First-principles data

- ZrHf₂Ba₂O₈ in No. 12: DFT-r2SCAN a 12.55 Å, b 6.533 Å, unit-cell parameter c 5.555 Å, crystal density 6.620 g/cm^3, average nearest-neighbor distance 2.148 Å, lattice parameter β (conventional cell) 110.4 degrees
- Al₅N₃PAs in No. 44, biaxial ε_∥ = -1%, (010) plane: DFT-r2SCAN a 3.436 Å, b 3.493 Å, unit-cell parameter c 23.10 Å, crystal density 3.388 g/cm^3, average nearest-neighbor distance 2.054 Å, shortest As–neighbor distance in the first coordination shell 2.333 Å
- monoclinic lanthanum tantalate: DFT-PBEsol a 7.625 Å, b 5.529 Å, unit-cell parameter c 7.786 Å, lattice parameter β (conventional cell) 101.1 degrees; vs experimental value: a = 7.701, b = 5.561 Å (monoclinic P21/c, ceramic, powder XRD, on the paper's own axes)
- PbSnRu in No. 46: DFT-PBEsol a 5.786 Å, b 6.492 Å, unit-cell parameter c 6.470 Å, crystal density 11.67 g/cm^3, average nearest-neighbor distance 2.797 Å
- tetragonal calcium titanate in No. 140, uniaxial [110] strain of +0.75%: DFT-HSE06 a 5.375 Å, unit-cell parameter c 7.730 Å, crystal density 4.044 g/cm^3, average nearest-neighbor distance 2.038 Å, shortest Ca–neighbor distance in the first coordination shell 2.433 Å, longest center-to-vertex distance in the Ca coordination polyhedron 2.687 Å; vs experimental value: unstrained CaTiO3 (perovskite, Pnma): density 4.01 g/cm³ (specific gravity); unstrained CaTiO3 (tetragonal I4/mcm): a = 5.498, c = 7.783 Å (high-temperature phase, above 1498 K transition)
- Zn₄HgMgTe₆ in No. 156: DFT-HSE06 a 4.416 Å, unit-cell parameter c 21.87 Å, crystal density 5.630 g/cm^3, average nearest-neighbor distance 2.688 Å
- Nb₅TaP₆ in No. 5: DFT-r2SCAN a 4.717 Å, b 11.45 Å, unit-cell parameter c 7.457 Å
- Ni₅PtFe₂ in No. 160, Ru substituting for Fe (next to 6 Fe and 6 Ni), x_Ru = 25%: DFT-r2SCAN a 2.578 Å, unit-cell parameter c 49.40 Å, ⟨d_NN⟩ (dopant site, 12-fold coordination) 2.572 Å, relative change in mean atomic volume 1.054 %
- Sc₄PAsBi₂ in No. 10, at 1 GPa: DFT-r2SCAN a 6.863 Å, b 3.958 Å, unit-cell parameter c 7.094 Å, crystal density 6.405 g/cm^3, average nearest-neighbor distance 2.768 Å, shortest Sc–neighbor distance in the first coordination shell 2.694 Å
- lithium hexafluorozirconate in No. 162: BEEF-vdW a 5.092 Å, unit-cell parameter c 4.737 Å; vs experimental value: a = 4.98, c = 4.66 Å
- Sn₃Si₂ in No. 166, biaxial ε_∥ = +1%, (0001) plane: DFT-r2SCAN a 4.371 Å, unit-cell parameter c 52.89 Å, crystal density 4.695 g/cm^3, average nearest-neighbor distance 2.569 Å, shortest Si–neighbor distance in the first coordination shell 2.351 Å, longest center-to-vertex distance in the Si coordination polyhedron 2.654 Å
- Ga₃InP₃As in No. 160, biaxial ε_∥ = -1%, (0001) plane: DFT-HSE06 a 3.930 Å, unit-cell parameter c 39.39 Å, crystal density 4.651 g/cm^3, average nearest-neighbor distance 2.405 Å, shortest Ga–neighbor distance in the first coordination shell 2.370 Å, longest center-to-vertex distance in the Ga coordination polyhedron 2.440 Å
- C₄Br₄S₃ in No. 2, biaxial ε_∥ = -0.75%, (010) plane: HSE06+D3 a 8.076 Å, b 8.343 Å, unit-cell parameter c 9.079 Å, crystal density 2.822 g/cm^3, average nearest-neighbor distance 1.706 Å, shortest Br–neighbor distance in the first coordination shell 1.848 Å
- RbCsSbF₅ in No. 38, biaxial ε_∥ = +1.6%, (100) plane: DFT-r2SCAN a 6.873 Å, b 6.662 Å, unit-cell parameter c 14.38 Å, crystal density 4.388 g/cm^3, average nearest-neighbor distance 2.277 Å, shortest Rb–neighbor distance in the first coordination shell 2.786 Å
- Y₄La in No. 87: DFT-r2SCAN a 8.124 Å, unit-cell parameter c 5.169 Å, crystal density 4.814 g/cm^3, average nearest-neighbor distance 3.622 Å
- GdCsS₂ in No. 194: DFT-PBEsol a 4.080 Å, unit-cell parameter c 15.81 Å; vs experimental value: a = 4.115, c = 16.014 Å (293 K, diffraction)
- MAX-phase GaTi₂N: BLYP a 3.060 Å, unit-cell parameter c 13.412 Å; vs experimental value: a = 3 Å (hexagonal)
- Ti₂HfSe₆ in No. 162, P-31m ordering, 67% unlike pairs: r²SCAN+D3(BJ) a 6.260 Å, unit-cell parameter c 6.085 Å, crystal density 6.015 g/cm^3, average nearest-neighbor distance 2.572 Å
- V₂Mo₂S₅Te₃ in No. 8, Sb substituting for Te (site 3 of 3), 1/6 substitution: r²SCAN+D3(BJ) a 26.62 Å, b 3.242 Å, unit-cell parameter c 5.671 Å, ⟨d_NN⟩ (dopant site, 3-fold coordination) 2.805 Å, relative change in mean atomic volume -0.590 %
- calcium metavanadate in No. 12: DFT-PBEsol a 10.36 Å, b 3.620 Å, unit-cell parameter c 7.174 Å, crystal density 3.008 g/cm^3, average nearest-neighbor distance 1.777 Å, lattice parameter β (conventional cell) 102.3 degrees; vs experimental value: a = 10.049, b = 3.671, c = 7.033 Å (powder XRD, on the paper's own axes)
- V2NiAl2B2 in Cmmm, -1% biaxial strain in the (001) plane: DFT-r2SCAN a 2.929 Å, b 16.49 Å, unit-cell parameter c 3.037 Å, crystal density 5.348 g/cm^3, average nearest-neighbor distance 2.146 Å, shortest V–neighbor distance in the first coordination shell 2.217 Å
- Pd3SeSTe4 in Cm, Bi substituting for Te (site 1 of 4), 1 in 12: DFT-r2SCAN a 12.46 Å, b 3.966 Å, unit-cell parameter c 8.673 Å, ⟨d_NN⟩ (dopant site, 3-fold coordination) 2.766 Å, relative change in mean atomic volume 0.840 %
- double perovskite NbInSr₂O₆ in No. 14, Ge substituting for Nb, 1/4 substitution: DFT-r2SCAN a 5.714 Å, b 5.737 Å, unit-cell parameter c 9.895 Å, ⟨d_NN⟩ (dopant site, 6-fold coordination) 1.909 Å, relative change in mean atomic volume -1.280 %
- antiperovskite SnSr₃O in No. 221: DFT-r2SCAN a 5.146 Å, crystal density 4.844 g/cm^3, average nearest-neighbor distance 2.786 Å, average distance between Sr and its 2 nearest neighbours 2.573 Å; vs experimental value: a = 5.137 Å (300 K, synchrotron powder XRD), density 4.78 g/cm³ (perovskite type)
- In₂B₂PAs₃ in No. 8: DFT-r2SCAN a 13.73 Å, b 3.755 Å, unit-cell parameter c 6.757 Å, crystal density 5.343 g/cm^3, average nearest-neighbor distance 2.214 Å, lattice parameter β (conventional cell) 115.2 degrees
- V₂Ti₂ZrN₅ in No. 166, S substituting for N (next to 6 V), 1/20 substitution: DFT-r2SCAN a 3.038 Å, unit-cell parameter c 37.47 Å, ⟨d_NN⟩ (dopant site, 6-fold coordination) 2.385 Å, relative change in mean atomic volume 3.747 %
- Al6P3AsSb2 in P3m1, -0.5% uniaxial strain along [0001]: DFT-r2SCAN a 4.049 Å, unit-cell parameter c 19.96 Å, crystal density 3.359 g/cm^3, average nearest-neighbor distance 2.445 Å, shortest Sb–neighbor distance in the first coordination shell 2.569 Å, longest center-to-vertex distance in the Sb coordination polyhedron 2.656 Å
- Pt₂PuSi₂ in No. 129, Ga substituting for Si (4-fold site), x_Ga = 25%: DFT-PBEsol (remark: not the ground state) a 4.169 Å, unit-cell parameter c 9.982 Å, ⟨d_NN⟩ (dopant site, 4-fold coordination) 2.473 Å, relative change in mean atomic volume 1.532 %
- Li3VS3Se in R3m: DFT-r2SCAN (remark: doubtful: two programs disagree under PBEsol) a 8.561 Å, unit-cell parameter c 10.06 Å
- rock salt magnesium selenide in No. 225, at 6 GPa: DFT-r2SCAN a 5.326 Å, crystal density 4.540 g/cm^3, average nearest-neighbor distance 2.663 Å, shortest Se–neighbor distance in the first coordination shell 2.663 Å, longest center-to-vertex distance in the Se coordination polyhedron 2.663 Å, volume change -7.363 %; vs experimental value: MgSe (rock salt, Fm-3m) at ambient pressure: density 4.21 g/cm³; MgSe (rock-salt, Fm-3m) at ambient pressure: a = 5.45 Å (298 K)
- indium niobate in No. 13: revPBE+D3 a 4.871 Å, b 5.835 Å, unit-cell parameter c 5.171 Å, ∠(a, c) 91.00 degrees; vs experimental value: a = 4.836, b = 5.771, c = 5.144 Å (powder X-ray diffraction, on the paper's own axes)
- Ti₂CO in No. 123: DFT-r2SCAN a 3.036 Å, unit-cell parameter c 4.295 Å, crystal density 5.191 g/cm^3, average nearest-neighbor distance 2.147 Å, average distance between C and its 6 nearest neighbours 2.147 Å